First-principles data

As1 F1 Sr1 Zn1 [#129] / r²SCAN / electron Fröhlich coupling constant: 1.05 / polaron binding energy for electrons: 34 meV / electron effective mass including polaronic renormalisation: 0.30 m₀ / average longitudinal optical (LO) phonon energy: 31 meV
Al1 Mo5 [#65] / SevenNet-l3i5 (machine-learned potential) / frequency of the lowest Γ-point optical mode (negative values denote imaginary frequencies): 97.72 cm^-1
C2 Cs2 Pd1 [#164] / r²SCAN / hole effective mass mh* in the (001) plane: 19 m₀ / m*h,∥c: 0.26 m₀
Al4 Ga2 O9 [#165], neutral Ga-site vacancy (V(Ga)), at the Ga-rich extreme / r²SCAN / energy of formation with atoms fixed at their unrelaxed positions: 10.89 eV / change in net magnetic moment: 3 μ_B
In2 Mg1 N2(10-11) [#166], terminated by In over N, from the bulk band edges / HSE / conduction band minimum below the vacuum level: 3.41 eV
Ca3 O1 Si1 [#74], ε_biax = -2% in the (001) plane / HSE / average volume per atom: 20.2 Å3/atom [lab value: unstrained Ca3 O1 Si1 (Pnma): volume 20.98 Å³/atom (diffraction)]
Mg1 Ni2 Sc2 [#71] / r²SCAN / nearest-neighbour spacing d(Ni–Ni): 2.32 angstrom / first-neighbor distance r(Mg–Ni): 2.60 angstrom / first-neighbor distance r(Sc–Ni): 2.67 angstrom
Cu8 Ni1 Ru3 [#164] / HSE / enthalpy of formation: 0.18 eV atom⁻¹